DFT (r2SCAN) run on ScMgRuCu (F-43m) finished: interband contribution to ε2 at 0.5 eV = 203, interband contribution to ε2 at 0.75 eV = 87, interband contribution to ε2 at 1 eV = 44, interband contribution to ε2 at 1.25 eV = 27, interband contribution to ε2 at 1.5 eV = 18, interband contribution to ε2 at 2 eV = 15
r2SCAN with spin–orbit coupling run on HfVNi2Cu2Al2 (P-4m2) finished: V orbital magnetic moment (spin quantization axis along c) = 0.005 μ_B, μ_orb of V (spins ∥ b) = 0.003 μ_B
DFT (PBEsol) run on NbIr5Al4 (#123) finished: elastic stiffness coefficient c33 = 395.4 GPa, elastic stiffness coefficient c44 = 153.3 GPa, Hill-averaged Poisson ratio = 0.270, polycrystalline P-wave velocity = 5.621 km s⁻¹, polycrystalline transverse sound velocity = 3.157 km s⁻¹, θD from elastic constants = 436.1 K
DFT (r2SCAN) run on Mn6Co5Ni (#71) finished: electric field gradient Vzz at Ni = 0.45 ×10²¹ V/m², quadrupole asymmetry parameter for nickel = 0.47, modulus of the nickel nuclear quadrupole coupling e²Qq/h = 1.76 MHz, highest-frequency Ni NQR line = 0.912 MHz
r2SCAN+rVV10 run on La3GaN (#74) finished: reflectivity (450 nm) = 52 %, reflectivity (550 nm) = 51 %, reflectivity (633 nm) = 57 %, reflectivity (650 nm) = 57 %
GFN1-xTB (tight binding) run on SnGe9 (#8) finished: V/N = 25.0 A^3/atom
DFT (r2SCAN) run on Hf2TiRu (#123) finished: unscreened Drude plasma energy = 3.61 eV, minimum Drude plasma frequency over polarization directions = 2.98 eV, energy of the lowest-lying plasmon = 15.13 eV, fraction of incident sunlight absorbed by an opaque specimen = 46 %, visible transmittance T_vis at a film thickness of 10 nm = 27 %, bandwidth of hyperbolic dispersion = 0.00 eV
DFT (r2SCAN) run on LaRh3PtB (P6/mmm) finished: Rh–B nearest-neighbor distance = 2.15 Å, Rh–Pt nearest-neighbor distance = 2.74 Å, La–Rh nearest-neighbor distance = 3.09 Å, La–Pt nearest-neighbor distance = 3.14 Å
DFT (r2SCAN) run on La3Ni4Sb4 (#71) finished: unscreened Drude plasma energy = 2.28 eV, minimum Drude plasma frequency over polarization directions = 1.34 eV, energy of the lowest-lying plasmon = 13.69 eV, fraction of incident sunlight absorbed by an opaque specimen = 52 %, visible transmittance T_vis at a film thickness of 10 nm = 35 %, bandwidth of hyperbolic dispersion = 0.00 eV
DFT (r2SCAN) run on Ta4Ga2CN (#164) finished: maximum ρλ over the transport axes = 67.9 ×10⁻¹⁶ Ω m²
DFT (r2SCAN) run on V6C5 (P3112), neutral V vacancy, site 6c at 0.47 0.22 0.25, V-rich finished: formation energy before geometry optimization = 4.51 eV, net moment change = 0.0 μ_B
DFT (r2SCAN) run on ZrNiGe (P4/nmm) finished: ρ_calc = 7.804 g cm⁻³, average nearest-neighbor distance = 2.556 Å, lattice parameter a = 3.841 Å, lattice constant c = 6.418 Å, mean bond length between the Ni site and its 12 nearest neighbours = 2.663 Å
SCAN run on W2Pt2S3Se5 (Pm) finished: computed bandgap = 0.00 eV
DFT (r2SCAN) run on Y3NbFe8 (#160) finished: E_f = 0.03 eV atom⁻¹
DFT (r2SCAN) run on La7Co2In2 (#65) finished: unscreened Drude plasma energy = 2.36 eV, minimum Drude plasma frequency over polarization directions = 2.09 eV, energy of the lowest-lying plasmon = 10.80 eV, negative of the ratio of the real to the imaginary part of the permittivity at 633 nm = 0.04, fraction of incident sunlight absorbed by an opaque specimen = 44 %, visible transmittance T_vis at a film thickness of 10 nm = 24 %
DFT (r2SCAN) run on La3Fe2Ge7 (#65) finished: ρ_calc = 6.94 g cm⁻³
DFT (r2SCAN) run on UCo5 (R-3m) finished: net spin magnetisation including spin-orbit coupling = 5.03 μB per formula unit
r2SCAN+rVV10 run on CsBiSe2 (#166) finished: computed direct gap Eg,dir with spin-orbit coupling included = 1.20 eV
DFT (r2SCAN) run on BaHfN2 (#129), (100) slab, BaHfN2-terminated, with BaHfN2 beneath finished: computed surface bandgap Eg = 1.67 eV
r2SCAN+rVV10 run on C20H28AuS6 (P-1) finished: centroid of the occupied S 3p PDOS (EF = 0) = -4.13 eV
r2SCAN+rVV10 run on amorphous La50Pb19Hf17Bi14 oxide (remark: a learned potential made the glass) finished: harmonic specific heat at 100 K = 0.146 J/(g K), harmonic specific heat at 150 K = 0.199 J/(g K), harmonic specific heat at 200 K = 0.234 J/(g K), harmonic specific heat at 250 K = 0.258 J/(g K), harmonic specific heat at 300 K = 0.274 J/(g K), harmonic specific heat at 400 K = 0.293 J/(g K)
DFT (r2SCAN) run on Mg2Sb2S4BrCl (Cm) (remark: without LO-TO splitting) finished: maximum zone-center phonon frequency (no LO-TO splitting) = 342 cm⁻¹
BEEF-vdW run on C8H10ClN3O (P-1), at 1 GPa finished: V/N = 10.3 A^3/atom [experiment: C8H10ClN3O (P-1) at ambient pressure: volume = 10.06 Å³/atom (150 K, diffraction)]
HISS+SOC run on SnGe2Si7 (#160) finished: computed smallest valence-to-conduction band gap at the same k-point = 1.042 eV